Calculated properties

AuCd-type NbPt by PBEsol+DMFT → Sommerfeld constant 3.988 mJ/(mol K²)
ScTi3Co16Au4 in P-43m by PBEsol+DMFT → Sommerfeld constant 338.9 mJ/(mol K²)
RhPtAl2 in Fm-3m by PBEsol+DMFT → Sommerfeld constant 6.092 mJ/(mol K²)
Ni5Al3 in Cmmm by PBEsol+DMFT → Sommerfeld constant 8.992 mJ/(mol K²)
Zr3Ni4Ge4 in Immm, -2.4% biaxial strain in the (001) plane by PBEsol+DMFT → Sommerfeld constant 13.46 mJ/(mol K²)
BaMoFeP2 in I-4m2 by PBEsol+DMFT → Sommerfeld constant 35.245 mJ/(mol K²)
CoPt2Cu3 in Pmmm, +0.5% biaxial strain in the (001) plane by PBEsol+DMFT → Sommerfeld constant 51.516 mJ/(mol K²)
FeGa in Pm-3m, on the lattice of FeAl by PBEsol+DMFT → Sommerfeld constant 13.636 mJ/(mol K²)
TiNb2CN2 in I4/mmm, (110) surface, 4.3 Å film by PBEsol+DMFT → Sommerfeld constant 9.558 mJ/(mol K²)
Fe2S3 in P-31c by PBEsol+DMFT → Sommerfeld constant 22.390 mJ/(mol K²)
Co2AuSn4 in R-3m, at 2.5 GPa by PBEsol+DMFT → Sommerfeld constant 10.066 mJ/(mol K²)
Fe(111) slab in Fm-3m, 7.9 Å film by PBEsol+DMFT → Sommerfeld constant 12.22 mJ/(mol K²)
TaW4TiN6 in P-6m2 by PBEsol+DMFT → Sommerfeld constant 11.82 mJ/(mol K²)
Ti4Si3O in Cmmm by PBEsol+DMFT → Sommerfeld constant 14.944 mJ/(mol K²)
Hf3VCo4 in P4/mmm, -1% biaxial strain in the (001) plane by PBEsol+DMFT → Sommerfeld constant 38.472 mJ/(mol K²)
CoAlSi in P21/m by PBEsol+DMFT → Sommerfeld constant 4.200 mJ/(mol K²)
BaLaRu2O6 in P4/mmm by PBEsol+DMFT → Sommerfeld constant 45.00 mJ/(mol K²)
YZrNi2Al in Imm2 by PBEsol+DMFT → Sommerfeld constant 16.335 mJ/(mol K²)
TaVSi in Imma by PBEsol+DMFT → Sommerfeld constant 5.916 mJ/(mol K²)
Ti2VSe6 in C2/m, sheet, 1 layer by PBEsol+DMFT → Sommerfeld constant 29.124 mJ/(mol K²)
NbPt2 in Fd-3m by PBEsol+DMFT → Sommerfeld constant 10.323 mJ/(mol K²)
Ta2Cr2MoFe in C2/m by PBEsol+DMFT → Sommerfeld constant 33.330 mJ/(mol K²)
NbS in P-6m2, +1.5% uniaxial strain along [1-100], other dimensions held by PBEsol+DMFT → Sommerfeld constant 3.824 mJ/(mol K²)
CoCu2Al2 in I4mm, (110) surface, 4.2 Å film by PBEsol+DMFT → Sommerfeld constant 32.825 mJ/(mol K²)
HfNi4Au in F-43m by PBEsol+DMFT → Sommerfeld constant 13.716 mJ/(mol K²)
Pb2NbO4 in I4/mmm by PBEsol+DMFT → Sommerfeld constant 9.149 mJ/(mol K²)
SrRu2As2 in I4/mmm by PBEsol+DMFT → Sommerfeld constant 4.450 mJ/(mol K²) [experiment: Sommerfeld coefficient = 4.1 mJ/(mol K²) (below 8 K, from the heat capacity, on a polycrystal)]
CaRhAsF(100) slab in P4/nmm, 10.0 Å film by PBEsol+DMFT → Sommerfeld constant 3.480 mJ/(mol K²)
Zr5VC2N4 in P-6m2 by PBEsol+DMFT → Sommerfeld constant 6.80 mJ/(mol K²)
CoPt2Ni9 in P4/mmm by PBEsol+DMFT → Sommerfeld constant 188.3 mJ/(mol K²)
Ni5Al in Cmmm, -3% uniaxial strain along [001] by PBEsol+DMFT → Sommerfeld constant 46.014 mJ/(mol K²)
TiVPd2Si4 in P4/mmm by PBEsol+DMFT → Sommerfeld constant 15.088 mJ/(mol K²)